Within r²SCAN+U, Ca5MnO6 in C2/m is found to have a mh* along b of 3.9 m_0. Within DFT (r2SCAN), Zr2CrIn in P4/mmm is found to have an optical absorption per unit volume of a small spherical particle in water between 400 and 700 nm of 9.9 μm²/μm³ and an optical absorption per unit volume of a small spherical particle in water between 700 and 1350 nm of 3.6 μm²/μm³. Within DFT (r2SCAN), a (11-20)-oriented surface of InSn2Te3 in P-3m1 (film thickness 8.8 Å) is found to have a CBM depth below vacuum of 4.3 eV. Within DFT (r2SCAN), a (001)-oriented surface of Ag3Sb in Pmm2 (Sb termination above Ag) is found to have a work function Φ of 4.4 eV. BeAg2SnTe2Se2 in C2 was studied in DFT (PBEsol) (remark: doubtful: the gap is so narrow that the bands may be inverted), where its hole effective mass (harmonic mean over directions) equals 0.095 m_0. Within DFT (r2SCAN), Ti3AuC in Pm-3m is found to have a resistivity ρ at 300 K of 28 μΩ-cm. Ba3Rh2HfO9 in P-3m1 was studied in DFT (r2SCAN), where its electric field gradient Vzz at Rh equals 1.07 ×10²¹ V/m², its quadrupole asymmetry parameter for rhodium equals 0.00, its electric field gradient Vzz at Hf equals 0.20 ×10²¹ V/m², its quadrupole asymmetry parameter for hafnium equals 0.00, its abs(CQ) for Hf equals 16.7 MHz and its highest ν_NQR(Hf) equals 3.57 MHz. Co_Ga in chalcopyrite AgGaS2 was studied in r²SCAN with HSE06 band edges, where its zero-phonon energy for electron capture at a centre of charge 0 equals 1.36 eV, its reorganization energy for electron capture by the q = 0 defect equals 0.16 eV, its luminescence peak if a centre of charge 0 captures an electron radiatively equals 1.20 eV and its PL FWHM (300 K, electron capture, initial charge 0) equals 0.21 eV. Within DFT (r2SCAN), RuSi2O6 in P21 is found to have an atomic volume of 12 Å3/atom. a-Si0.8Ta0.2O2.1 deposited on 4H-SiC was studied in dielectric-dependent PBE0 (remark: a learned potential made the glass), where its computed band-gap energy of the gate insulator equals 8.245 eV. Within DFT (r2SCAN), Y2MgSnN in P4/mmm is found to have an optical absorption per unit volume of a small spherical particle in water between 400 and 700 nm of 13 μm²/μm³ and an optical absorption per unit volume of a small spherical particle in water between 700 and 1350 nm of 9.8 μm²/μm³. Within DFT (PBEsol), Cd6STeSe4 in C2/m is found to have an atomic volume of 23 Å3/atom. Within r²SCAN+rVV10, the Pmc21 ScAlN2(010) [wurtzite (10-10)]/R-3m B(01-12) interface is found to have a work per unit area to separate the interface into two free surfaces of 2.99 J/m2, a d_min (film–substrate) of 1.50 angstrom and an interfacial dipole shift of -2.68 eV. A (11-20)-oriented surface of Mg2Zn3STe4 in R3m (film thickness 8.6 Å) was studied in PET-OMat-S+D3(BJ) (machine-learned potential), where its specific surface energy equals 0.5 J/m2. CaTiGa in P4/nmm (at the lattice parameters of CaScGa) was studied in PBEsol+DMFT, where its largest paramagnetic-state d-shell local moment at long times equals 0.384 μ_B, its highest instantaneous on-site magnetic moment of the d electrons equals 1.711 μ_B and its mass enhancement factor equals 1.332. VCo2Pt in I-4m2 was studied in DFT (r2SCAN), where its shear modulus of elasticity equals 115 GPa and its tensile modulus equals 292 GPa. Within r²SCAN+rVV10, the P4/mmm FePt(001)/P-6m2 NbN(10-12) interface is found to have a work per unit area to separate the interface into two free surfaces of 4.53 J/m2, a d_min (film–substrate) of 2.57 angstrom and a work function of the film minus that of the substrate of 1.10 eV. Within r²SCAN+rVV10 with HSE06 band edges, interstitial Mg in MgZnSe2 in R3m (in the growth that favours it most) (remark: further charges may be stable) is found to have a defect formation energy with EF halfway between the VBM and CBM of 1.24 eV. Within PET-MAD-S 1.6 (machine-learned potential), B1 BeO is found to have an atomic volume of 6 Å3/atom. When BeO (P63mc) is measured, the volume is 6.90 Å³/atom (diffraction). N on S's site in AgCd2AlS4 in I-42m was studied in r²SCAN with HSE06 band edges, where its zero-phonon energy for electron capture at a centre of charge 0 equals 1.57 eV, its reorganization energy for electron capture by the q = 0 defect equals 0.21 eV, its average phonon energy for electron capture in charge state 0 equals 38 meV, its lower-bound estimate of the Huang–Rhys parameter S for electron trapping in charge state 0 equals 5.7, its classical activation energy for non-radiative electron capture by a centre of charge 0 equals 2.16 eV and its luminescence peak if a centre of charge 0 captures an electron radiatively equals 1.36 eV. La2CoGeN in P21/m was studied in r²SCAN with spin–orbit coupling, where its magnetocrystalline anisotropy constant equals 0.90 MJ/m³, its E_MAE equals 0.59 meV per magnetic atom and its spin magnetization equals 0.16 T. Within DFT (r2SCAN), Y2Pt3AgGa4 in P-4m2 is found to have an electric field gradient Vzz at Y of 5.25 ×10²¹ V/m², a quadrupole asymmetry parameter for yttrium of 0.13, an electric field gradient Vzz at Ag of 5.06 ×10²¹ V/m² and a quadrupole asymmetry parameter for silver of 0.00. Within DFT (r2SCAN), Ti2MnCoRh2Al2 in P-4m2 (remark: metallic, and in good metals electrons carry most of the heat) is found to have a B/G of 1.88, a longitudinal wave speed cL of 5.98 km s⁻¹, a S-wave velocity VS of 3.33 km s⁻¹, an average sound velocity of 3.71 km s⁻¹, a Debye temperature of 461 K and a theoretical minimum κL of 1.2 W m-1 K-1. Y2RhIrSi4 in Amm2 was studied in DFT (r2SCAN), where its per-atom electron population of the occupied Si(3p) states equals 2.8 and its centre of gravity of the occupied Si 3p states with respect to the Fermi energy equals -3.75 eV. the Pm-3m TlCl(110)/I-42d CuGaS2(110) interface was studied in r²SCAN+rVV10, where its work per unit area to separate the interface into two free surfaces equals 0.552 J/m2, its d_min (film–substrate) equals 2.34 angstrom and its interfacial dipole shift equals -1.19 eV. A (010)-oriented surface of NaCu6In6 in Immm was studied in DFT (r2SCAN), where its specific surface energy equals 0.7 J/m2. B_C in Sc4C3 in I-43d (in the growth regime where the defect forms most readily) was studied in r²SCAN with HSE06 band edges, where its ΔEf(q = 0) with the Fermi energy at the VBM equals 1.55 eV and its ΔEf(q = -1) with the Fermi energy at the VBM equals 1.55 eV. Within r²SCAN with HSE06 band edges, Tb incorporated on the Ag sublattice in maricite-type VMgAgO<sub>4</sub> (remark: further charges may be stable) is found to have a N_unpaired (excluding 4f, q = +2) of 0.00, a N_unpaired (excluding 4f, q = +1) of 1 and a N_unpaired (excluding 4f, q = 0) of 2. Within DFT (r2SCAN), Sc2WO6 in P321 is found to have a self-trapping energy EST for electrons of 0.41 eV and a separation between the self-trapped electron level and the bottom of the conduction band of 1.30 eV. C14H10N2 in P21/c was studied in r²SCAN with spin–orbit coupling, where its spin splitting of the valence band equals 0.00 meV, its valence-band linear Rashba/Dresselhaus spin-splitting coefficient equals 0.00 eV Å, its conduction-band spin splitting equals 0.00 meV and its conduction-band spin-splitting coefficient α equals 0.00 eV Å. Sc5Ag4Zn in P4/mmm was studied in DFT (r2SCAN), where its shear modulus of elasticity equals 37.3 GPa, its tensile modulus equals 98.1 GPa, its Poisson's ratio equals 0.31, its density equals 6.11 g/cm³, its K equals 87.7 GPa and its A^U equals 0.94. Within DFT (r2SCAN), AgMn(SeO4)2 in P-1 is found to have an electric field gradient Vzz at Se of -7.35 ×10²¹ V/m² and a quadrupole asymmetry parameter for selenium of 0.63.